Simulation summary

ZrNi6Al (P4/mmm)
functional: HSE06
average volume per atom: 11.8 A^3/atom

CdZnSeS (P3m1)
functional: r2SCAN
enthalpy of formation: -0.83 eV per atom

Ba2SbAt (R-3m)
functional: r2SCAN+rVV10 shifted to the HSE06 gap
calculated absorption onset energy minus bandgap: 0.07 eV
direct optical absorption onset E_onset at 10 μm⁻¹: 2.15 eV
absorption coefficient at 589 nm from direct transitions: 9.0 per μm
limiting efficiency of a 0.5-micrometre-thick solar cell based on the direct absorption spectrum: 27.6 %

Cr2TaTe6 (C2/m)
functional: r2SCAN+rVV10
Cr-projected spin moment magnitude from a calculation with spin-orbit coupling: 3.02 μ_B
total ms (with SOC): 5.59 μB per formula unit

Ca4Pt3Bi8 (P-4m2)
functional: r2SCAN+rVV10
plasma frequency ωp: 4.39 eV
root mean square (RMS) electron velocity on the Fermi surface: 6.37 ×10⁵ m/s
λ × ρ0: 18.7 ×10⁻¹⁶ Ω m²
ħω_p,min: 1.62 eV
maximum Drude plasma frequency: 5.25 eV
figure of merit ρλ along the optimal transport axis: 13.5 ×10⁻¹⁶ Ω m²

Na2HPO3·5H2O (Pmn2_1)
functional: r2SCAN+rVV10
rms displacement of P along the a axis at 298 K: 0.125 angstrom
root mean square displacement (RMSD) of P along the crystallographic b axis at 298 K: 0.104 angstrom
rms vibrational amplitude of phosphorus in the c direction at 298 K: 0.117 angstrom
rms displacement of O along the a axis at 298 K: 0.153 angstrom
root mean square displacement (RMSD) of O along the crystallographic b axis at 298 K: 0.135 angstrom
rms vibrational amplitude of oxygen in the c direction at 298 K: 0.158 angstrom

Sr3Bi5(010) surface (Fdd2)
functional: r2SCAN
WF: 3.37 eV

Ti6SnN (R-3m)
functional: r2SCAN
Ti 3d projected DOS at the Fermi level (states/eV per Ti atom): 0.57
Sn 5s projected DOS at the Fermi level (states/eV per Sn atom): 0.004
Sn 5p projected DOS at the Fermi level (states/eV per Sn atom): 0.051
N 2p projected DOS at the Fermi level (states/eV per N atom): 0.031

Nb2WO8 (Pmmn)
functional: r2SCAN
enthalpy of formation: -2.67 eV per atom

Nb2V4Sn3C3 (C2/c)
functional: r2SCAN
EFG Vzz (Nb): 2.10 ×10²¹ V/m²
quadrupole asymmetry parameter for niobium: 0.12
magnitude of the Nb quadrupole coupling constant: 16.3 MHz
highest ν_NQR(Nb): 2.71 MHz

Mg14HfZn (P-6m2)
functional: r2SCAN
Fermi-level density of states g(EF) in the presence of SOC: 0.44 per eV per atom
cohesive energy per atom with spin-orbit coupling (SOC): 1.92 eV per atom

ScHf2N3 (P-3m1)
functional: PBEsol
elastic modulus C33: 464.2 GPa
elastic modulus C44: 196.0 GPa
VRH Poisson's ratio: 0.218
polycrystalline longitudinal sound velocity: 6.753 km/s
vt (polycrystal): 4.056 km/s
Debye characteristic temperature from elastic data: 595.2 K

Ni2WO5 (Cc)
functional: r2SCAN+U
net spin moment: 0.00 μB per atom

CoInTeO6 (P312)
functional: r2SCAN+U
Fröhlich polaron constant α of conduction electrons: 1.09
electron polaron binding energy Ep: 65 meV
polaron effective mass m*p (electron): 0.41 m_e
hole Fröhlich coupling constant: 3.21
h⁺ polaron binding energy: 200 meV
hole-polaron mass m_pol: 6.5 m_e

NaCl-type gallium monotelluride, +0.75% uniaxial strain along [001]
functional: vdW-DF-cx
average volume per atom: 25.8 A^3/atom
measured: unstrained GaTe (C2/m): volume = 29.94 Å³/atom (diffraction)

C32H32ClN4O4Ru2 (I-4)
functional: HSE06
calculated energy band gap: 2.30 eV

La3HfPt4PbBi3 (P-43m)
functional: r2SCAN
average volume per atom: 26.5 A^3/atom

Ti3Al2Sn (Cmmm)
functional: r2SCAN
remark: metallic, and in good metals electrons carry most of the heat
Pugh's ratio B/G: 1.48
vl: 6.48 km/s
transverse speed of sound: 3.87 km/s
average sound speed v_avg: 4.28 km/s
Debye temperature TD: 495 K
minimal lattice thermal conductivity (k_min): 1.2 W m⁻¹ K⁻¹

MgV6O5F19 (P1)
functional: r2SCAN+U+rVV10
shortest V–O bond length: 1.60 angstrom
shortest V–F bond length: 1.71 angstrom
shortest Mg–F bond length: 1.94 angstrom

Ni2ScSnO6 (R3)
functional: HSE06
calculated energy band gap: 0.00 eV

CaMg6In2 (P4/mmm)
functional: r2SCAN
average Bader charge of Ca: 1.40 e
average Bader charge of Mg: 0.48 e
average Bader charge of In: -2.16 e

NaAgSnCl4 (Imma)
functional: r2SCAN+rVV10
energy above the ground-state hull: 62 meV per atom
cohesive energy (E_coh): 3.13 eV per atom
D_calc: 3.49 g/cm³
formation energy per atom including spin-orbit coupling: -1.264 eV per atom

CaAgZn2Ga2 (P-3m1)
functional: r2SCAN
imaginary part of the interband dielectric function at 3 eV: 14
imaginary part of the interband dielectric function at 5 eV: 4.9

HfZr3Cu2 (P4mm), on the lattice of HfZr3Au2
functional: PBEsol
lowest zone-center optical phonon frequency (negative if imaginary): 59.84 cm⁻¹